MnPt (space group Pmma) by optB88-vdW → computed E_g 0.00 eV; vs lab value: MnPt (P4/mmm): band gap 0 eV (metallic, no gap)
TiAsSe4 (space group P2/m), on the lattice of TiAsS4 by HSE06+D3(BJ) → computed E_g 0.00 eV
Cs2RbHoCl6 (space group P21/c) by DFT-HSE06 (remark: 4f levels left out) → computed E_g 6.79 eV
NbVAu (space group Cm) by DFT-r2SCAN → computed E_g 0.00 eV
sulfur (space group C222_1), -0.75% biaxial strain in the (001) plane by r²SCAN+D3(BJ) → computed E_g 1.88 eV; vs lab value: unstrained S (native sulfur, Fddd): band gap 2.6 eV (approximate)
KScSe2 (space group P-3m1) by DD-r²SCANH → computed E_g 2.88 eV
NiFe2Se4 (space group C2/m) by PBEsol+DMFT → computed E_g 0.00 eV
hexagonal perovskite Ba5Ta4O15 by r²SCANh → computed E_g 4.45 eV; vs lab value: band gap 3.98 eV (powder, UV-vis diffuse reflectance)
Ta6Mo5Co (space group Immm) by HSE12 → computed E_g 0.00 eV
Ba2PbUO6 (space group Fm-3m) by r²SCAN0 → computed E_g 3.55 eV
ordered GaP0.4As0.2Sb0.4 (space group I-4m2), -1% biaxial strain in the (001) plane by DFT-PBEsol → computed E_g 0.28 eV
KCaBr3 (space group Pnma) by r²SCAN+rVV10 → computed E_g 5.43 eV